Computed values

Cs3Cu8Se6 (C2/m) | DFT-r2SCAN | formation energy: -0.56 eV per atom
NaGa2H7 (C2) | DFT-HSE06 | theoretical least direct gap: 5.75 eV
hcp lithium (P6_3/mmc) | DFT-r2SCAN | volume: 21.0 Å³ per atom; vs measured: volume = 21.34 Å³/atom (78 K, diffraction)
beryllium aluminate (BeAl2O4) (Pnma) | PBE0 | theoretical least direct gap: 9.13 eV | density: 3.72 g/cm³ | energy above competing phases: -16 meV/atom; vs measured: band gap = 9.0 eV (single crystal, 300 K, estimate from VUV reflection and luminescence excitation spectra), density = 3.65 g/cm³ (chrysoberyl)
copper (Cu) (Fm-3m), at p = 4.5 GPa | DFT-r2SCAN | phonon-limited resistivity at 300 K: 1.6 μΩ cm; vs measured: Cu (Fm-3m) at ambient pressure: resistivity = 1.673 μΩ cm (293 K)
ordered Hf0.5Ti0.5Se2 (P2/m) | optB86b-vdW | exfoliation energy: 25.0 meV/Å²
Pd3Zn2Al (P4/mmm) | DFT-r2SCAN | bulk modulus: 162 GPa
PtCuAl (P3m1) | SevenNet-0 (machine-learned potential) | formation energy: -0.43 eV per atom
α-quartz silica | DFT-PBE | lowest optical phonon at the zone centre (negative if imaginary): 112.3 cm⁻¹ | mean electronic relative permittivity: 2.418 | long-wavelength refractive index (mean over directions): 1.555 | birefringence (extraordinary less ordinary index): 0.010; vs measured: electronic permittivity = 2.4 (α-quartz), refractive index = 1.55 (quartz, rounded), size of the birefringence = 0.0091 (quartz, single crystal, at 589 nm, positive uniaxial)
LuIr3B4 (P63/m) | DFT-r2SCAN | formation energy: -0.60 eV per atom
WMoS2Te2 (Cm), sheet, 1 layer | rev-vdW-DF2 | theoretical smallest direct gap: 1.364 eV
boron nitride (BN) (F-43m), +1.2% axial strain in the [110] direction | TPSS | theoretical band gap: 4.28 eV; vs measured: unstrained BN (zincblende, F-43m): band gap = 6.4 eV (300 K, indirect)
hafnium silicon telluride (HfSiTe) (P4/nmm) | rev-vdW-DF2 | depth of a free layer's highest filled level below the vacuum's: 4.86 eV | net moment of a free layer: 0 μB per nm² | theoretical excess of a free layer's band gap over the crystal's: 0.00 eV | step in the vacuum level across a free layer: 0.00 eV
Sr2CdUO6 (P21/c) | DFT-r2SCAN | formation energy: -2.97 eV per atom
Ca2La3Pb3I (P6_3/mcm) | DFT-PBE | magnetic moment: 0.00 μB per atom
CoCuAl2 (Fm-3m) | DFT-PBEsol | lowest optical phonon at the zone centre (negative if imaginary): 158.7 cm⁻¹ | electron-phonon coupling constant λ: 0.341 | electrons' mean free path at 300 K: 10.65 nm
HgZn2Se2Te (P3m1) | PET-OMAD-S (machine-learned potential) | elastic constant C44: 17.76 GPa | Poisson's ratio (Hill average): 0.331 | longitudinal speed of sound in a polycrystal: 3.492 km/s | transverse speed of sound in a polycrystal: 1.754 km/s | elastic Debye temperature: 197.0 K
Al2SiO5 (Cc) | r2SCAN0 | theoretical least direct gap: 9.31 eV | density: 3.73 g/cm³ | energy above competing phases: 8 meV/atom; vs measured: Al2SiO5 (Pnma): band gap = 9.1 eV (single crystal, XPS valence edge plus core-level electron energy loss onset); Al2SiO5 (andalusite, Pnnm): density = 3.145 g/cm³ (single crystal, 298 K)
ordered Sn0.5Ge0.5O2, (010)-oriented film, thickness ≈ 7 Å, indices referred to the ordered cell, S substituted for the outermost O | DFT-PBE | work function: 5.62 eV
L12 YTl3 | DFT-r2SCAN | magnetic moment: 0.00 μB per atom
α-germanium telluride (R3m), +1.6% (0001) biaxial strain | DFT-r2SCAN | hole mass (harmonic mean over directions): 0.204 m_e | energy relative to the unstrained cell: 3.889 meV/atom | mean in-plane stress, positive in tension: 1.449 GPa; vs measured: GeTe (R3m): hole mass = 0.3 m_e (2e+20 carriers per cm³, density-of-states)
LaMgPd (P-62m) | r2SCAN+rVV10 | formation energy: -0.64 eV per atom
half-Heusler LiCdAs | r2SCAN+rVV10 | formation energy: -0.57 eV per atom
Rb2PtO (P4/mmm) | DFT-HSE06 | theoretical least direct gap: 1.28 eV | density: 4.94 g/cm³